α-quartz silicon dioxide (P3121, trigonal), -2.4% equibiaxial strain in (0001) | PBEsol | cell volume per atom 12 Å^3/atom; vs experimental value: unstrained SiO2 (P3221): volume = 12.55 Å³/atom (diffraction)
sodium manganese trichloride (Pnma, orthorhombic) | r²SCAN+U | cell volume per atom 22 Å^3/atom; vs experimental value: NaMnCl3 (R-3): volume = 23.36 Å³/atom (diffraction)
Li3Sb (Fm-3m) | PBEsol+D3(BJ) | cell volume per atom 16 Å^3/atom; vs experimental value: volume = 17.64 Å³/atom (diffraction)
CsAlSi2O6 (C2221) | r2SCAN | cell volume per atom 16 Å^3/atom; vs experimental value: CsAlSi2O6 (I41/acd): volume = 16.21 Å³/atom (diffraction)
AlCa9BaLi (I-4m2, tetragonal) | r2SCAN | cell volume per atom 40 Å^3/atom
FeVSb2O8 (Imm2) | r²SCAN+U | cell volume per atom 11 Å^3/atom
perovskite-type Rh3LuB | vdW-DF | cell volume per atom 15 Å^3/atom; vs experimental value: volume = 14.16 Å³/atom (diffraction)
silver(I) molybdate (Fddd, orthorhombic) | PBE | cell volume per atom 18 Å^3/atom; vs experimental value: Ag2MoO4 (Fd-3m): volume = 14.45 Å³/atom (298 K, diffraction)
Li3Ga2 (R-3m) | PBEsol | cell volume per atom 15 Å^3/atom; vs experimental value: volume = 15.30 Å³/atom (diffraction)
CuGd3O6 (Cmc21, orthorhombic) | r2SCAN | cell volume per atom 14 Å^3/atom
AlPt2Mg (Fm-3m, cubic) | r2SCAN | cell volume per atom 15 Å^3/atom
Mn4Pt5Ga (Amm2) | PBE | cell volume per atom 15 Å^3/atom
seleninyl bromide (P21, monoclinic) | r²SCAN+D4 | cell volume per atom 28 Å^3/atom
Heusler SnTiFe2 (Fm-3m, cubic) | r2SCAN | cell volume per atom 14 Å^3/atom; vs experimental value: volume = 13.96 Å³/atom (diffraction)
CsHBr4 (C2/m, monoclinic) | r2SCAN | cell volume per atom 33 Å^3/atom
Mn2CaSb2 (P-3m1, trigonal) | r2SCAN | cell volume per atom 26 Å^3/atom
AlB2-type magnesium diboride (P6/mmm, hexagonal) | r2SCAN | cell volume per atom 10 Å^3/atom; vs experimental value: volume = 9.68 Å³/atom (diffraction)
ordered K0.5Li0.5ScSe2 (Cmcm, orthorhombic) | r²SCAN+rVV10 | cell volume per atom 23 Å^3/atom
La2O2Te (I4/mmm), +1.5% biaxial strain in the (001) plane | PBEsol | cell volume per atom 22 Å^3/atom; vs experimental value: unstrained La2O2Te (I4/mmm): volume = 22.26 Å³/atom (diffraction)
ZrSc2CaN4 (I4/mmm, tetragonal) | r2SCAN | cell volume per atom 12 Å^3/atom
rock-salt NbC (Fm-3m) | r2SCAN | cell volume per atom 11 Å^3/atom; vs experimental value: volume = 11.16 Å³/atom (diffraction)
AlRuWTi (F-43m, cubic) | r2SCAN | cell volume per atom 15 Å^3/atom
WSe3Br6 (R-3) | r²SCAN+rVV10 | cell volume per atom 31 Å^3/atom
Sn2SrAs2 (R-3m, rhombohedral) | HSE06 | cell volume per atom 28 Å^3/atom; vs experimental value: volume = 27.27 Å³/atom (diffraction)